r2SCAN+rVV10 run on Ag₂HgSiTe₃Se [Cm] finished: m*_h,b = 0.15 m_0, hole effective mass at 8° from the normal to the ab plane = 0.51 m_0, effective mass of holes at 8° to the a-axis = 2.8 m_0
GGA-PBEsol run on TeSe₃O [P1], pressurized to 1 GPa finished: theoretical direct gap E_g,dir = 1.211 eV
PBEsol+SOC run on Y₃Ni₂MnAl₃ [P6̄2m], -1.5% (0001) biaxial strain finished: net magnetization = 0.34 μ_B/atom
r2SCAN+rVV10 run on WFeBi₂ [P3] finished: maximum on-site magnetic moment = 3.13 μ_B, spin polarization ratio at the Fermi energy (absolute value) = 21 %
revPBE run on molybdenum(V) fluoride (MoF₅) [C2/m] (remark: it relaxed far from the starting structure) finished: mean atomic volume = 26.1 A^3/atom; vs lab value: volume 14.65 Å³/atom (diffraction)
r2SCAN+rVV10 run on SrYCuSe₃ [P2₁/m] finished: first-neighbor distance r(Cu–Se) = 2.48 Å, first-neighbor distance r(Y–Se) = 2.80 Å, first-neighbor distance r(Sr–Se) = 3.12 Å
HSE run on MgSbSe₂Br(010) surface [C2/m], 7.9 Å thick film finished: surface ionization potential (IP) = 6.29 eV
r²SCAN run on La₂Pd₈Sb [Amm2] finished: ε_1 at 633 nm = -2.7, ε″(633 nm) = 22